Simulation summary

GaNaO6Te2 (Pbca)
functional: r2SCAN meta-GGA
mean Bader basin volume V_Bader of Na: 8.8 Å^3
mean Bader basin volume V_Bader of Ga: 7.0 Å^3
mean Bader basin volume V_Bader of Te: 17.1 Å^3
mean Bader basin volume V_Bader of O: 14.3 Å^3

NbCrSi (Pnma)
functional: r2SCAN meta-GGA
remark: The state that began with all its spins parallel has moments of quite other sizes, and lies 168 meV per spin above this order in r2SCAN, which is far less than in the model. So its spins don't follow the model, and none of these values can be relied on
TN: 1360 K
mean-field ordering temperature: 1980 K
θCW: -886 K
bandwidth of spin-wave excitations: 517 meV
maximum magnon velocity v_max: 130 km s⁻¹

Cs3NbSe4 (Pnma)
functional: r²SCAN+rVV10
vibrational free energy at 50 K: 18 meV atom⁻¹
vibrational free energy at 100 K: 8 meV atom⁻¹
vibrational free energy at 200 K: -26 meV atom⁻¹
vibrational free energy at 298 K: -71 meV atom⁻¹
vibrational free energy at 600 K: -254 meV atom⁻¹
vibrational free energy at 1000 K: -557 meV atom⁻¹

ZnZr2 (I4/mmm)
functional: r2SCAN meta-GGA
remark: metallic, and in good metals electrons carry most of the heat
electronic thermal conductivity LσT at 300 K (Wiedemann–Franz): 14 W/m-K
bulk-to-shear modulus ratio: 2.34
longitudinal sound velocity: 4.92 km s⁻¹
shear-wave speed cs: 2.57 km s⁻¹
mean acoustic wave velocity: 2.87 km s⁻¹
ΘD: 313 K
minimum lattice thermal conductivity κ_min: 0.75 W/m-K

BiGdO8V2 (I-4m2)
functional: r2SCAN meta-GGA
calculated smallest valence-to-conduction band separation at the same k-point: 3.48 eV
calculated electronic band gap Eg with SOC included: 3.08 eV
experiment: BiGdO8V2 (alloy, I41/amd): band gap 2.6 eV (diffuse reflectance)

AsCCrNa3O7 (P2_1/m)
functional: r²SCAN+U
ΔHf: -1.89 eV/atom

Al4RhY (Cmcm)
functional: r2SCAN meta-GGA
absorption cross section per unit volume of a small sphere in water from 400 to 700 nm: 14 μm²/μm³
absorption cross section per unit volume of a small sphere in water from 700 to 1350 nm: 4.5 μm²/μm³

CuNiSb2 (P-3m1)
functional: DFT (PBEsol)
atomic volume: 17.9 A^3/atom
experiment: volume 18.26 Å³/atom (diffraction)

B2MgO5Sr (P2_1/c), Be at the B position (BeB), at (0.18, 0.09, 0.43) on a 4e lattice site
functional: r²SCAN with HSE06 band edges
free-to-bound emission linewidth at 300 K (electron capture in charge state 0): 0.77 eV

A15 Nb3Si, Ge at the Si position (GeSi), 1 of 8 replaced
functional: SG4
D(E) averaged from about 0.4 eV below to about 0.4 eV above EF: 1.083 states/eV per atom

PdF4 (palladium tetrafluoride) (Fdd2), S at the F position (SF), Wyckoff site 16b, x = 0.11, y = 0.09, z = 0.78
functional: r²SCAN with HSE06 band edges
remark: further charges may be stable
(+/0) charge transition level above the VBM: 2.05 eV
(+/0) charge transition level below the CBM: 0.93 eV

cubic CdS(110) covered by cubic HfO2(110)
functional: r²SCAN+rVV10
interfacial work of separation: 0.75 J m⁻²
minimum distance across the interface d_min: 2.18 Å
interface dipole potential: -1.16 eV